Simulation summary

- As1 Ca2 Mg1 P1 in Cmc2$_{1}$, +1.6% biaxial strain in the (010) plane: PET-OMat-S (machine-learned potential) strain energy per atom 3.574 meV per atom, mean in-plane stress σ$_{∥}$ (positive = tensile) 1.414 GPa
- CeRh2Sn in Amm2: DFT (r2SCAN) bulk resistivity times mean free path along the axis where the product is largest 84.4 ×10⁻¹⁶ Ω m²
- Gd1 Sn1 in Cmcm, (101) surface: DFT (r2SCAN) specific surface energy 0.87 J/m²
- Nb2 Pd3 Pt1 in Pmm2, +1.5% biaxial strain in the (100) plane: DFT (LDA) electronic DOS in a window of about ±0.2 eV centered on the Fermi energy 0.623 states/eV per atom
- Bi1 Mn1 O5 V1 in P-1, neutral vacancy on the manganese sublattice ($\mathrm{v_{Mn}}$), Mn-rich: r2SCAN+U change in net magnetisation 5 μB
- Ir3 Nb1 in Pm-3m, +1% uniaxial strain along [111]: OFR2 volume per atom 14.8 Å³/atom; vs expt.: unstrained Ir3 Nb1 (Pm-3m): volume = 14.72 Å³/atom (diffraction)
- iridium disulfide in Pnma: HSE06+SOC S$_{undoped}$(600 K) with DOS scattering -417 μV/K
- silver tetrachloroaurate in C2/c, self-trapped electron polaron: r2SCAN+rVV10 trapping energy 0.12 eV, level depth from the CBM (E$_{CBM}$ − E) 0.57 eV, lattice distortion energy 0.45 eV, barrier height for site-to-site hopping 0.12 eV
- Ga2 Se5 in C2/m, nanosheet, 1 layer: DFT (LDA) cleavage energy E$_{cl}$ 0.21 J/m²
- C$_{8}$H$_{24}$Cl$_{2}$N$_{2}$O in C2/c: r2SCAN+rVV10 magnitude of C$_{Q}$(N) 1.00 MHz, max. NQR freq. (N) 0.785 MHz, electric field gradient (EFG) V$_{zz}$ at chlorine nuclei 3.31 ×10²¹ V/m², η$_{Q}$(Cl) 0.50, magnitude of C$_{Q}$(Cl) 6.54 MHz, max. NQR freq. (Cl) 3.40 MHz
- Ga1 Sn1 Sr1 Zn2 in I4mm: DFT (r2SCAN) partial DOS of Sr 4d states at E$_{F}$ per eV and Sr atom 0.27, partial DOS of Zn 3d states at E$_{F}$ per eV and Zn atom 0.009, partial DOS of Ga 4s states at E$_{F}$ per eV and Ga atom 0.024, partial DOS of Ga 4p states at E$_{F}$ per eV and Ga atom 0.33, partial DOS of Sn 5s states at E$_{F}$ per eV and Sn atom 0.018, partial DOS of Sn 5p states at E$_{F}$ per eV and Sn atom 0.31
- interface between cobalt(0001) and barium tungstate (101): r2SCAN+rVV10 with HSE06 band edges n-SBH 2.45 eV